Calculated properties

| crystal | symmetry | system | method | volume [Å^3/atom] | lab value |
|---|---|---|---|---|---|
| CoBe3 | No. 194 | - | r²SCAN | 8.2 | - |
| C2N2S | No. 8 | - | r²SCAN+D4 | 19.6 | C2N2S (Pbca): volume = 18.88 Å³/atom (diffraction) |
| Li2CaGeO4 | No. 121 | - | rigid-ion Morse (force field) | 11.0 | volume = 10.89 Å³/atom (diffraction) |
| coloradoite (HgTe) | - | - | Stillinger-Weber (force field) | 33.7 | volume = 33.85 Å³/atom (diffraction) |
| CsCuZrTe3 | No. 10 | - | r²SCAN+rVV10 | 33.0 | - |
| TaH | No. 186 | - | r²SCAN | 10.7 | - |
| Li9Ta3N8 | No. 164 | - | r²SCAN | 9.2 | - |
| B2 ScAg | Pm-3m | +1% uniaxial strain along [001] | PBEsol | 19.4 | unstrained ScAg (Pm-3m): volume = 19.86 Å³/atom (diffraction) |
| BaCu2S2 | I4/mmm | - | r²SCAN | 19.1 | BaCu2S2 (Pnma): volume = 19.67 Å³/atom (diffraction) |
| bct Sn | No. 139 | - | PBE+D3(BJ) | 27.3 | volume = 29.51 Å³/atom (diffraction) |
| K5AuAs2 | P63/mmc | - | r²SCAN+rVV10 | 33.5 | volume = 34.15 Å³/atom (diffraction) |
| X1 phase Y2SiO5 | - | - | PBEsol | 12.3 | Y2SiO5 (C2/c): volume = 13.83 Å³/atom (diffraction) |
| cubic perovskite CsCdF3 | No. 221 | - | PBEsol | 17.8 | - |
| K2CuMnBr6 | No. 14 | - | r²SCAN+U+rVV10 | 27.6 | - |
| wurtzite BP | - | - | PBE0 | 11.6 | BP (F-43m): volume = 11.68 Å³/atom (diffraction) |
| LiSr2MnH6 | No. 164 | - | r²SCAN+rVV10 | 10.9 | - |